YPd9Bi2 (P4/mmm) by r2SCAN meta-GGA -> bulk modulus 140 GPa
lithium bismuth fluoride (LiBiF₆) (R3̄), valence-band holes by r²SCAN with spin–orbit coupling (remark: The holes are so heavy that they may hop rather than move in bands, which the calculation assumes) -> highest power factor over relaxation time (300 K) 16 ×10¹⁰ W/(m K² s), highest power factor over relaxation time (600 K) 14 ×10¹⁰ W/(m K² s), highest power factor over relaxation time (900 K) 12 ×10¹⁰ W/(m K² s)
Ru₂MnSn intermetallic (P4/mmm) by r2SCAN meta-GGA -> largest spin moment within a sphere 3.68 μB [expt.: Ru2MnSn (Fm-3m): ordered moment = 3.4 μB (for Mn, 15 K, neutron powder diffraction)]
RuPdZnSn intermetallic (Pmmm) by r2SCAN meta-GGA -> resistivity times mean free path along worst axis 15.7 ×10⁻¹⁶ Ω m²
ZrCuIn intermetallic (F4̄3m) by DFT-LDA -> density of states within about 0.4 eV of the Fermi level 0.306 states/eV per atom
strontium nickel arsenide (SrNi₂As₂) (I4/mmm) by WC -> calculated band gap 0.00 eV [expt.: band gap = 0 eV (a metal, no gap)]
Rb(O2)F2 (P-1) by r²SCAN+rVV10 -> energy above hull 65 meV/atom, cohesive energy 2.87 eV/atom, density 3.02 g/cm³
Fe₃(OH)₉·H₂O (R3) by r²SCAN+U+rVV10, by a search for non-collinear orders -> net moment with spins free to turn 0.00 μB per formula unit
Ag3Sb on c-BN(001) by r2SCAN meta-GGA -> interface energy 5.08 J/m²
NbNiPt intermetallic (C2/c), +1.5% (001) biaxial strain by v2-sregTM -> density of states within about 0.2 eV of the Fermi level 0.713 states/eV per atom
Sr₂Sb₂O₇ weberite, electrons in the conduction band by HSE06 with spin–orbit coupling -> Seebeck coefficient at 600 K (doping 1e+18 per cm³) -442 μV/K, Seebeck coefficient at 600 K (doping 1e+19 per cm³) -248 μV/K, Seebeck coefficient at 600 K (doping 1e+20 per cm³) -90 μV/K
sodium vanadium oxide (NaV₂O₄) (Pmc2₁) by r²SCAN+U -> mean Bader basin volume (Na) 7.4 Å³, mean Bader basin volume (V) 7.4 Å³, mean Bader basin volume (O) 12.2 Å³
K6 P5 S20 Yb3 (C2/c) by RPBE -> net moment 0.09 μB per atom
cesium thallium silver bromide (Cs₃Tl₂AgBr₉) (P3̄m1) by r²SCAN+rVV10 -> permittivity at 633 nm (ε1) 2.8, permittivity at 633 nm (ε2) 4.8
LaAl₅ intermetallic (P6/mmm) by r2SCAN meta-GGA -> unscreened plasma energy of free electrons 6.04 eV, least unscreened plasma energy over polarisations 5.67 eV, lowest plasmon 13.59 eV, plasmonic quality −ε1/ε2 at 633 nm 0.52, sunlight absorbed by an opaque piece 27 %, daylight through a 10 nm film 14 %
francium zinc phosphide (Fr₄ZnP₂) (R3̄m) by r²SCAN with spin–orbit coupling -> valence spin splitting 0.00 meV, valence spin splitting coefficient α 0.00 eV Å, conduction spin splitting 0.00 meV, conduction spin splitting coefficient α 0.00 eV Å